Computed values

HoPtSb (F-43m) by DFT (PBE) (remark: 4f moments left out) → net magnetic moment μ 0.0 μB per atom
Pb(OH)4 (Cc) by r2SCAN+rVV10 → net magnetic moment μ 0.0 μB per atom
AuSc2GeTe5 (P2/m) by r2SCAN+rVV10 → net magnetic moment μ 0.0 μB per atom
LiSr2AlS4 (P21) by DFT (PBE) → net magnetic moment μ 0.0 μB per atom
CsGaH4 (R3m) by r2SCAN meta-GGA → net magnetic moment μ 0.0 μB per atom
CsMnCrBr6 (P63/mmc) by r2SCAN meta-GGA → net magnetic moment μ 0.9 μB per atom
Au4Hg2Pb (R-3m) by r2SCAN meta-GGA → net magnetic moment μ 0.0 μB per atom
CsAsO2 (Pc) by r2SCAN+rVV10 → net magnetic moment μ 0.0 μB per atom
Na2SrTa2O7 (I4/mmm) by r2SCAN+rVV10 → net magnetic moment μ 0.0 μB per atom
EuZn2P2 (P-3m1) by r2SCAN+rVV10 → net magnetic moment μ 1.4 μB per atom [measured: saturation moment per atom 1.4 μB (trigonal anti-La2O3 (CaAl2Si2) type, single crystal, in a saturating field, magnetisation versus field)]
Cs2W3O9(TeO3) (P6_3) by r2SCAN meta-GGA → net magnetic moment μ 0.0 μB per atom
ErIr2Si (R-3m) by DFT (PBE) (remark: 4f moments left out) → net magnetic moment μ 0.0 μB per atom
SrGa2SbH2 (Cm) by r2SCAN meta-GGA → net magnetic moment μ 0.0 μB per atom
columbite-type MgV2O6 by r2SCAN+rVV10 → net magnetic moment μ 0.0 μB per atom
NbMnBe (Cmcm) by r2SCAN meta-GGA → net magnetic moment μ 0.0 μB per atom
HgSeS2 (C2) by r2SCAN+rVV10 → net magnetic moment μ 0.0 μB per atom